Within HSE, antifluorite dilithium telluride (Fm-3m) is found to have a computed band gap of 3.44 eV. GeSiO4 (C222_1) was studied in GGA-PBE, where its computed band gap equals 4.43 eV. Within GW (G0W0 from PBE), GeSi3 (P3m1) ((0001)-plane biaxial strain: -1%) is found to have a computed band gap of 0.86 eV. CaPd2Ge2 (I4/mmm) was studied in SCAN, where its computed band gap equals 0.00 eV. Experiment gives it a band gap of 0 eV (a metal, no gap). indium monophosphide (uniaxial strain ∥ [111]: -1%) was studied in GW (G0W0 from PBE), where its computed band gap equals 1.17 eV. In experiments on unstrained InP (F-43m), the band gap is 1.35 eV (300 K). ScOCl (Pmmn) was studied in GW (G0W0 from r2SCAN), where its computed band gap equals 7.37 eV. Within DFT-LDA, VWSi (F-43m) is found to have a computed band gap of 0.00 eV. Within DD-r2SCANH, AlB4O6N (P6_3mc) is found to have a computed band gap of 11.57 eV. Within GGA-PBE, SnW3O8 (Immm) is found to have a computed band gap of 0.00 eV. Within PBE0@PBE, AlBN2 (R3m) ((11-20)-plane biaxial strain: -3%) is found to have a computed band gap of 4.96 eV. wurtzite lithium bromide was studied in HSE, where its computed band gap equals 6.16 eV. Experiment gives LiBr (NaCl structure, Fm-3m) a band gap of 7.6 eV. c-boron monoarsenide (pressure: 16 GPa) was studied in GW (G0W0 from PBE), where its computed band gap equals 1.67 eV. When BAs (zincblende, F-43m) at ambient pressure is measured, the band gap is 1.82 eV.